PET-OMAD-S (machine-learned potential) run on 3C-SiC [No. 216], under 8 GPa pressure finished: volume = 10.0 Å³/atom; vs measured: SiC (F-43m) at ambient pressure: volume = 10.35 Å³/atom (diffraction)
GGA-PBEsol run on Al3PAs2 [No. 156] finished: volume = 22.1 Å³/atom
optB88-vdW run on Mg6SbAs3 [No. 8] finished: volume = 23.1 Å³/atom
r2SCAN meta-GGA run on La3Hg4Ge [I4/mcm] finished: volume = 27.7 Å³/atom